Calculated properties

## RbAg(NO3)2 [P2_1/c]
DFT-r2SCAN results
heat capacity at constant volume (50 K): 72 J/(mol K)
heat capacity at constant volume (100 K): 118 J/(mol K)
heat capacity at constant volume (200 K): 147 J/(mol K)
heat capacity at constant volume (298 K): 168 J/(mol K)
heat capacity at constant volume (600 K): 211 J/(mol K)
heat capacity at constant volume (1000 K): 232 J/(mol K)

## Sc6ZnAs2 [P-62m]
DFT-r2SCAN results
convex hull distance ΔE_hull: 30 meV per atom
cohesive energy Ec: 4.29 eV/atom
density of states at the Fermi level: 0.44 per eV per atom
Sommerfeld constant without mass enhancement: 9.36 mJ/(mol K²)
density ρ: 4.35 g cm⁻³

## Sc4O [Cmce]
DFT-r2SCAN results
phonon entropy at 50 K: 7.0 J/(mol K)
phonon entropy at 100 K: 34.0 J/(mol K)
phonon entropy at 200 K: 91.5 J/(mol K)
phonon entropy at 298 K: 134.0 J/(mol K)
phonon entropy at 600 K: 216.5 J/(mol K)
phonon entropy at 1000 K: 279.0 J/(mol K)

## IrGe [P63/mmc]
DFT-r2SCAN results
convex hull distance ΔE_hull: 59 meV per atom
cohesive energy Ec: 5.78 eV/atom
density of states at the Fermi level: 0.34 per eV per atom
Sommerfeld constant without mass enhancement: 1.60 mJ/(mol K²)
density ρ: 13.6 g cm⁻³
formation energy with SOC: -0.250 eV/atom
experiment: IrGe (Pnma): Sommerfeld coefficient = 3.52 mJ/(mol K²) (below 6 K, from the heat capacity, on a polycrystal), formation enthalpy = -0.3431 eV/atom (direct synthesis calorimetry)

## ordered Mg0.4Cd0.6S [I-4m2]
DFT-PBEsol results
lowest optical phonon frequency at Γ (imaginary shown as negative): 44.40 cm^-1
isotropically averaged linear thermal expansion coefficient (TEC) at 300 K: 2.530 ×10⁻⁶ K⁻¹
macroscopic Grüneisen parameter at 300 K: 0.289
isobaric heat capacity at 300 K: 45.36 J/(mol K)
standard entropy at 298.15 K: 65.74 J/(mol K)

## YNiGe2 [Cmcm]
PBEsol+DMFT results
Sommerfeld coefficient: 4.388 mJ/(mol K²)

## Ag7In [Fm-3m]
DFT-r2SCAN results
heat capacity at constant volume (50 K): 104.8 J/(mol K)
heat capacity at constant volume (100 K): 165.6 J/(mol K)
heat capacity at constant volume (200 K): 190.4 J/(mol K)
heat capacity at constant volume (298 K): 195.2 J/(mol K)
heat capacity at constant volume (600 K): 198.4 J/(mol K)
heat capacity at constant volume (1000 K): 199.2 J/(mol K)

## Lu2ZnNi2 [Immm]
PBEsol+DMFT results
Sommerfeld coefficient: 6.965 mJ/(mol K²)

## BaCuScS3 [Cmcm], element: Ba
r2SCAN, harmonic, at constant volume results
harmonic heat capacity CV at 298 K (r2SCAN): 138.6 J/(mol K)

## Co14NiPd [Amm2]
DFT-r2SCAN results
convex hull distance ΔE_hull: 47 meV per atom
cohesive energy Ec: 4.64 eV/atom
density of states at the Fermi level: 0.82 per eV per atom
Sommerfeld constant without mass enhancement: 30.7 mJ/(mol K²)
density ρ: 9.38 g cm⁻³

## ScNi2Cu4 (101) surface [I4/mmm], 3.7 Å slab
PBEsol+DMFT results
Sommerfeld coefficient: 9.317 mJ/(mol K²)

## α-boron suboxide (B6O)
r2SCAN, harmonic results
band-edge frequency ratio f_upper/f_lower of the first phononic bandgap calculated with r2SCAN (1 if no gap exists): 1.07
r2SCAN ZPE: 139.4 meV per atom
DFT (r2SCAN) vibrational entropy at T = 298 K: 35.0 J/(mol K)
experiment: B0.857143O0.142857 (alloy, R-3m): standard entropy = 5.621 J/(mol K) (298.15 K)

## Fe6GaSi [P4/mmm]
DFT-r2SCAN results
heat capacity at constant volume (50 K): 24.8 J/(mol K)
heat capacity at constant volume (100 K): 93.6 J/(mol K)
heat capacity at constant volume (200 K): 160.0 J/(mol K)
heat capacity at constant volume (298 K): 180.0 J/(mol K)
heat capacity at constant volume (600 K): 194.4 J/(mol K)
heat capacity at constant volume (1000 K): 197.6 J/(mol K)

## HfTiGe [P4/nmm]
PBEsol+DMFT results
Sommerfeld coefficient: 6.840 mJ/(mol K²)

## dicobalt carbide (Co2C) [Pnnm]
PBEsol+DMFT results
Sommerfeld coefficient: 9.216 mJ/(mol K²)

## MgTaRh2 [P4/mmm]
PBEsol+DMFT results
Sommerfeld coefficient: 8.072 mJ/(mol K²)

## Ga2NAs [R3m]
DFT-r2SCAN results
standard entropy at 298.15 K: 104.44 J/(mol K)

## B2 VRu [Pm-3m]
PBEsol+DMFT results
Sommerfeld coefficient: 9.986 mJ/(mol K²)

## delafossite PdCoO2 [R-3m], +0.75% strain applied along the [1-100] axis
PBEsol+DMFT results
Sommerfeld coefficient: 1.308 mJ/(mol K²)
experiment: unstrained PdCoO2 (R-3m): Sommerfeld coefficient = 1.28 mJ/(mol K²)

## BaMnAsO6 [P312]
r2SCAN+U results
heat capacity at constant volume (50 K): 31.5 J/(mol K)
heat capacity at constant volume (100 K): 70.2 J/(mol K)
heat capacity at constant volume (200 K): 132.3 J/(mol K)
heat capacity at constant volume (298 K): 169.2 J/(mol K)
heat capacity at constant volume (600 K): 207.0 J/(mol K)
heat capacity at constant volume (1000 K): 217.8 J/(mol K)

## rock-salt thorium mononitride [Fm-3m]
Eliashberg theory (on r2SCAN's linear response, with PBEsol's spin-orbit correction) results
electronic heat capacity coefficient calculated with r2SCAN, after any correction for spin-orbit interaction: 4.42 mJ/(mol K²)
Tc (anisotropic Eliashberg, r2SCAN, any SOC correction included): 9.1 K
electron-phonon coupling parameter λel-ph: 0.80
isotropic Eliashberg Tc: 8.3 K
r2SCAN Fermi-surface spread of the superconducting gap Δk, including any spin-orbit correction: 35 %
intrinsic London penetration depth from r²SCAN, with any correction for spin-orbit coupling: 39 nm
experiment: Sommerfeld coefficient = 3.12 mJ/(mol K²), superconducting temperature = 3.2 K

## Hf2Pd3Ag [P4mm]
DFT-r2SCAN results
convex hull distance ΔE_hull: 0.0 meV per atom
cohesive energy Ec: 5.32 eV/atom
density of states at the Fermi level: 0.31 per eV per atom
Sommerfeld constant without mass enhancement: 4.32 mJ/(mol K²)
density ρ: 12.62 g cm⁻³
formation energy with SOC: -0.672 eV/atom

## TaNiB3 [Cmcm]
DFT-r2SCAN results
convex hull distance ΔE_hull: 58 meV per atom
cohesive energy Ec: 6.76 eV/atom
density of states at the Fermi level: 0.39 per eV per atom
Sommerfeld constant without mass enhancement: 4.65 mJ/(mol K²)
density ρ: 10.31 g cm⁻³
formation energy with SOC: -0.515 eV/atom

## Mg6CrS8 [Fm-3m]
DFT-r2SCAN results
convex hull distance ΔE_hull: 71 meV per atom
cohesive energy Ec: 3.94 eV/atom
density of states at the Fermi level: 0.68 per eV per atom
Sommerfeld constant without mass enhancement: 24.2 mJ/(mol K²)
density ρ: 2.75 g cm⁻³